[WC] In2AlSb3 (I-4m2), (100) surface, 4.5 Å film: surface ionization energy = 4.74 eV
[PBE] Cd2SnO4, (010) film, about 10 Å thick: ionization energy = 5.76 eV
[PBE+D3(BJ)] Hg3Se2Te (Imm2), (010) surface, 13.6 Å film: surface ionization energy = 5.14 eV
[r2SCAN+D4] alpha-MgCl₂ (R-3m, #166), 2D form, thickness 1 layer: surface ionization energy = 8.63 eV
[LDA] CdCl₂, 2D form, parallel bilayer, Cl-on-Cd stacking: ionization energy = 8.14 eV
[PW91] SnSSe, 2D form (remark: doubtful): ionization energy = 6.16 eV
[vdW-DF-cx] ScInN2 (C2/m), (010) surface, 6.5 Å film: surface ionization energy = 4.20 eV
[r2SCAN+rVV10] Sr₃AsN (100) surface (Pnma, #62): surface ionization energy = 1.84 eV
[rVV10] Ge₄NF₄Cl (Cm, #8), 2D form, 2 monolayers (remark: doubtful): surface ionization energy = 4.03 eV
[RPBE] Cd2SSe (P4/mmm), (110) surface, 5.5 Å film: surface ionization energy = 5.14 eV
[HSE06@PBE] w-AlN (11-20) surface, 7.8 Å slab: surface ionization energy = 6.58 eV [experiment: AlN (P63mc): surface ionisation energy 9.5 eV (air-exposed epitaxial film, unchanged after sputter and anneal, synchrotron ARUPS)]
[PBEsol] Hg₂Zn₃S₄Se (11-20) surface (R3m, #160), 4.0 Å slab: surface ionization energy = 5.78 eV
[PBEsol] InGaSbAs (11-20) surface (P3m1, #156), 8.6 Å slab: surface ionization energy = 4.90 eV
[HSE06@PBE] wurtzite ZnO (10-10) surface (P6₃mc, #186), 5.7 Å slab: surface ionization energy = 7.39 eV [experiment: surface ionisation energy 7.82 eV ((10-10) face)]
[PBEsol] MgZn₂O₃ (11-20) surface (P3m1, #156), 6.5 Å slab: surface ionization energy = 5.75 eV
[PW91] TlBr, sheet: ionization energy = 5.45 eV
[HSE06@PBE] ordered In₀.₅Al₀.₅Sb (11-20) surface (R3m, #160), 9.1 Å slab: surface ionization energy = 5.00 eV
[r2SCAN+rVV10] hexagonal antiperovskite Ba3SbN (P63/mmc), (10-10) surface: surface ionization energy = 3.26 eV
[r²SCAN] SrZn₂N₂ (11-20) surface (P-3m1, #164), 7.1 Å slab: surface ionization energy = 3.44 eV
[r2SCAN+rVV10] TlCaI3 (Cmcm), (010) surface: surface ionization energy = 5.85 eV
[PBE+D3(BJ)] BiSbSTe₂ (R3m, #160), 2D form, 3 monolayers (remark: doubtful): surface ionization energy = 4.05 eV
[rSCAN] Cd₃ZnSe₂Te₂ (010) surface (Cm, #8), 11.1 Å slab: surface ionization energy = 5.75 eV
[PBE+D3(BJ)] Bi₂Te₃ (R-3m, #166), 2D form, thickness 1 layer: surface ionization energy = 5.37 eV [experiment: Bi2Te3 (R-3m): surface ionisation energy 5.3 eV (photoemission threshold)]
[HSE06] ordered Sn₀.₇₅Ge₀.₂₅S, 2D form (remark: doubtful): ionization energy = 5.22 eV
[rev-vdW-DF2] rock-salt PbTe (Fm-3m), (001) surface, 9.7 Å film: surface ionization energy = 4.66 eV [experiment: PbTe (Fm-3m): surface ionisation energy 4.9 eV (photoemission threshold)]
[r2SCAN+rVV10] Mg5S4Te (I-4m2), (100) surface, 4.1 Å film: surface ionization energy = 4.60 eV
[PBE] rock-salt CaS (001) surface (Fm-3m, #225), 5.6 Å slab: surface ionization energy = 4.95 eV
[LDA] Al₃PAsSb (010) surface (Cm, #8), 8.2 Å slab: surface ionization energy = 5.50 eV
[PBE+D3(BJ)] WS₂ (P6₃/mmc, #194), 2D form, 2 monolayers: surface ionization energy = 5.27 eV [experiment: WS2 (R3m): surface ionisation energy 5.74 eV (film, 1 layer)]
[rev-vdW-DF2] GeSb₂Te₄, 2D form (remark: doubtful): ionization energy = 4.78 eV
[PBE+D3(BJ)] InGaSe2 (P-3m1), sheet, 3 layers (remark: doubtful): surface ionization energy = 5.33 eV
[HSE06] Sn₃PbSe₄, 2D form (remark: doubtful): ionization energy = 4.57 eV